Calculated properties

r²SCAN run on V6MoCr3 (P21/m) finished: V/N = 13.1 Å³/atom
r2SCAN+rVV10 run on cubic ScAs(100) with a cubic Laves phase HfMo2(100) overlayer finished: interfacial work of separation = 2.85 J/m^2, shortest nearest-neighbor distance across the interface = 2.67 Å, contact potential Vc = -0.53 eV
r²SCAN run on Co5 Mg1 Y12 (Immm, #71) finished: total magnetic moment per atom = 0.00 Bohr magnetons per atom
r2SCAN+U run on Co1 O6 Os1 Ra1 (P312, #149) finished: Curie-Weiss temperature θCW = -32 K
r2SCAN+rVV10 run on Hg1 K1 Sb1 Se3 (P2_1/m, #11) finished: n(K 3p) per atom summed over filled states = 6.0, centre of gravity of the occupied K 3p states with respect to the top of the valence band = -13.53 eV, n(Hg 5d) per atom summed over filled states = 10, centre of gravity of the occupied Hg 5d states with respect to the top of the valence band = -6.42 eV, n(Sb 5s) per atom summed over filled states = 1.9, centre of gravity of the occupied Sb 5s states with respect to the top of the valence band = -7.94 eV
r2SCAN+rVV10 run on Br6 Na1 Rb2 Y1 (P2_1/c, #14) finished: n(Rb 4p) per atom summed over filled states = 6.0, centre of gravity of the occupied Rb 4p states with respect to the top of the valence band = -8.79 eV, n(Y 4d) per atom summed over filled states = 1.7, n(Br 4p) per atom summed over filled states = 5.6, centre of gravity of the occupied Br 4p states with respect to the top of the valence band = -0.90 eV
r²SCAN run on B1 Ni1 Rh1 (C2/m, #12) finished: shortest Ni–B bond length = 2.00 Å, shortest Rh–B bond length = 2.22 Å
r²SCAN run on HoPt2In (P63/mmc) finished: elastic stiffness constant C11 = 199 GPa, elastic stiffness constant C12 = 137 GPa, elastic stiffness constant C13 = 101 GPa, elastic stiffness constant C33 = 182 GPa, elastic stiffness constant C44 = 46.1 GPa
r²SCAN run on Sr2MgPt3Ga4 (P-4m2) finished: 4d-projected local density of states at the Fermi level per eV per strontium atom = 0.56, 5d-projected local density of states at the Fermi level per eV per platinum atom = 0.31, 4s-projected local density of states at the Fermi level per eV per gallium atom = 0.054, 4p-projected local density of states at the Fermi level per eV per gallium atom = 0.66
r²SCAN run on monoclinic hafnium(IV) oxide (P2_1/c, #14), Mg(Hf)–Nb(Hf) pair (remark: the host may rearrange around Mg_Hf–Nb_Hf(+1)) finished: (+1/−1) level relative to the valence band maximum = 0.28 eV
GW (G0W0@r2SCAN) run on calcium nitride bromide (Ca2NBr) (R3m, #160) finished: computed VBM–CBM gap = 3.68 eV
r²SCAN run on La1 Mn1 O6 Sb1 (P-31c, #163) finished: rigidity modulus = 61 GPa, E = 162 GPa
strained cells' levels (r2SCAN, without spin-orbit coupling) run on stannous telluride (SnTe) (Pnma, #62), temperature: 600, bands: hse06, carriers: electrons, doping: 19 finished: electron deformation potential = 4.4 eV
r²SCAN run on O4 Pd1 Y2 (Pbca, #61), 300 K finished: heat-carrier mean free path (median) = 22 nm, median vg of heat-carrying phonons = 3.0 km/s, median heat-carrier lifetime = 6.9 ps
PET-OMAD-S (machine-learned potential) run on C1 Pb4 Si3 (P3m1, #156) finished: lowest optical phonon frequency at Γ (imaginary shown as negative) = 17.05 cm⁻¹
r2SCAN+rVV10 shifted to the HSE06 gap run on bromobenzeneboronic acid (C6H6BBrO2) (P-1, #2) finished: refractive index in the long-wavelength limit = 1.77, ε∞ = 3.15, refractive index at a wavelength of 589 nm = 1.82, zero-frequency electronic birefringence Δn(0) = 0.449, double refraction for 589 nm light = 0.505, Abbe no. = 22
r²SCAN run on Ni1 Pt1 Rh1 (Cmcm, #63) finished: μ0M = 0.64 T, degree of spin polarisation at the Fermi energy = -42 %
HSE12 run on La1 Pt1 Te1 (P-6m2, #187) finished: elastic Debye temperature θD = 239.7 K
r²SCAN run on Al4 Ra1 S7 (Pmn2_1, #31), 600 K finished: lattice thermal conductivity along the a axis within a single 100 nm grain = 0.61 W/(m K), phonon thermal conductivity in the b direction inside one 100 nm grain = 0.78 W/(m K), lattice contribution to the thermal conductivity along c within one grain of size 100 nm = 0.99 W/(m K)
HISS run on Ba2 Mg1 P2 (100) surface (Cmc2_1, #36), slab thickness = 4.4 Å finished: surface ionization potential (IP) = 2.81 eV
r²SCAN run on zinc aluminate spinel (Fd-3m, #227), ε_[111] = -0.75%, uniaxial finished: lowest optical phonon frequency at Γ (imaginary shown as negative) = 193.8 cm⁻¹, average ε∞ = 3.220, direction-averaged n(0) = 1.794, double refraction (ne − no) = -0.005 [lab value: unstrained ZnAl2O4 (spinel, Fd-3m): refractive index 1.805 (at 589 nm)]
r2SCAN with spin–orbit coupling run on C3 La2 Ni5 (P4/mbm, #127), holes in the valence band (remark: The undoped crystal's own electrons and holes change the coefficient by 10 μV/K or more up to 10²¹ per cm³ at 300 K, up to 10²¹ at 600 K and up to 10²¹ at 900 K, and the second set's often at heavier doping and lower temperature too. Those values hang on the overlap, and on giving electrons and holes the same relaxation time. r2SCAN can close a real gap) finished: maximum S²σ/τ at room temperature = 17 ×10¹⁰ W/(m K² s), maximum S²σ/τ at 600 K = 27 ×10¹⁰ W/(m K² s), maximum S²σ/τ at 900 K = 16 ×10¹⁰ W/(m K² s)
r²SCAN run on Pd9 Pt1 V2 (P4/mmm, #123) finished: incompressibility = 191 GPa
r2SCAN+rVV10 with HSE06 band edges run on Fm-3m Al(110) on P63mc GaN(11-20), fit 2 (remark: this method failed a lab check: a barrier's change between two metals on one substrate) finished: Schottky barrier height for electrons = 0.980 eV, Schottky barrier height for holes = 2.22 eV [lab value: Al on GaN: Schottky barrier for electrons 0.8 eV (n-type, chemically cleaned, air-exposed, SXPS), Schottky barrier for holes 2.5 eV (p-type, chemically cleaned, air-exposed, SXPS)]
HSE06 with spin–orbit coupling run on Cd1 Se3 Zn2 (Cc, #9), holes in the valence band finished: peak relaxation-time-normalized power factor at 600 K with S at least 100 μV K⁻¹ in absolute value = 23 ×10¹⁰ W/(m K² s)
r²SCAN run on chromium sesquiselenide (Cr2Se3) (P-1, #2) finished: computed Eg (insulating spin channel) = 1.25 eV
r²SCAN run on Au4 Pd3 Ti2 (C2/m, #12) (remark: metallic, and in good metals electrons carry most of the heat) finished: ratio of bulk modulus to shear modulus = 3.10, P-wave velocity VP = 4.27 km/s, transverse sound velocity = 2.03 km/s, mean sound velocity vm = 2.28 km/s, Debye characteristic temperature = 270 K, minimal lattice thermal conductivity (k_min) = 0.73 W/(m K)
r2SCAN+rVV10 run on C7H12AgN5S3 (P-1, #2) finished: formation energy = -0.10 eV/atom
r2SCAN with HSE06 band edges run on zinc-blende GeSi (F-43m), Au on Si's site, in the growth that favours it most (remark: further charges may be stable) finished: E_form (EF at midgap) = 1.54 eV
r2SCAN+U run on Ba1 Co4 O7 Yb1 (Pna2_1, #33) finished: V/N = 13.4 Å³/atom [lab value: volume 13.34 Å³/atom (diffraction)]
r²SCAN run on Al10 Co2 La1 (Cmcm, #63) finished: mean atoms-in-molecules (AIM) basin volume for La = 20.9 Å^3, mean atoms-in-molecules (AIM) basin volume for Co = 23.7 Å^3, mean atoms-in-molecules (AIM) basin volume for Al = 13.6 Å^3
r²SCAN run on Pt1 Sr2 Zn2 (C2/m, #12) (remark: metallic, and in good metals electrons carry most of the heat) finished: ratio of bulk modulus to shear modulus = 2.46, P-wave velocity VP = 3.14 km/s, transverse sound velocity = 1.61 km/s, mean sound velocity vm = 1.80 km/s, Debye characteristic temperature = 180 K, minimal lattice thermal conductivity (k_min) = 0.40 W/(m K)